- KAgO (space group Cmme): DFT-r2SCAN mean electron mass 0.97 m_e
- TiNi2Zn (space group Fm-3m): DFT-r2SCAN volume 12.3 Å³/atom
- ferric orthophosphate (space group Pbca): r2SCAN+U calculated band gap 3.10 eV
- La2RuFeSi2 (space group P-4m2), neutral Fe-on-La antisite, 24-atom cell: DFT-PBE density of states within about 0.4 eV of the Fermi level 0.771 states/eV per atom, spin polarisation near the Fermi level -10.29 %, net spin moment of the cell 3.78 μB, largest spin moment on one atom 2.939 μB
- Li5Zn6Sc3S13 (space group P3m1): DFT-r2SCAN volume 18.3 Å³/atom
- Pd3PbBiS2 (space group R-3m): DFT-r2SCAN density 8.96 g/cm³, energy above competing phases 30 meV/atom, cohesive energy 3.75 eV/atom, states at Fermi level 0.35 per eV per atom
- MnTe (space group P4/nmm): DFT-HSE06 volume 33.6 Å³/atom; vs observed: MnTe (P63/mmc): volume 25.20 Å³/atom (diffraction)
- Zr4CN3 (space group P4/mmm), on the lattice of Ti4CN3: DFT-PBE calculated band gap 0.00 eV
- Bi4Se5Te (space group C2/m), sheet, 2 layers: PET-OMat-S+D3(BJ) (machine-learned potential) cleavage energy 0.35 J/m2
- Li2Ni4GeSi (space group P4/mmm): DFT-r2SCAN resistivity at 300 K of a square wire 8 nm wide in r2SCAN 16.6 μΩ cm
- cooperite (platinous sulfide): HSE06@PBE calculated smallest direct gap 1.573 eV; vs observed: band gap 0.64 eV (thermal gap)
- LiCd13Ti6Cl38 (space group P1): r2SCAN+U+rVV10 density 3.68 g/cm³, energy above competing phases 37 meV/atom
- γ-magnesium silver antimonide: LAK density of states within about 0.4 eV of the Fermi level 0.122 states/eV per atom
- tetradymite-type Bi2Se2Te, 2D form, 3L: PET-OMat-S+D3(BJ) (machine-learned potential) cleavage energy 0.35 J/m2
- B3 aluminum monophosphide, -1% biaxial strain parallel to (001): DFT-PBEsol lowest optical phonon at the zone centre (negative if imaginary) 437.9 cm⁻¹, mean lattice thermal conductivity at 300 K 86.30 W/(m K), lattice thermal conductivity across the c axis at 300 K 86.15 W/(m K), lattice thermal conductivity along the c axis at 300 K 86.61 W/(m K), mean lattice thermal conductivity at 300 K with a single isotope of each element 86.30 W/(m K); vs observed: unstrained AlP (F-43m): thermal conductivity 0.9 W/(cm K) (300 K); unstrained AlP (zincblende, F-43m): thermal conductivity 90 W/(m K) (298 K), thermal conductivity 0.9 W/(cm K)
- Rb2FeF6 (space group I4/mmm): DFT-PBE density 3.45 g/cm³, energy above competing phases -44 meV/atom, cohesive energy 3.96 eV/atom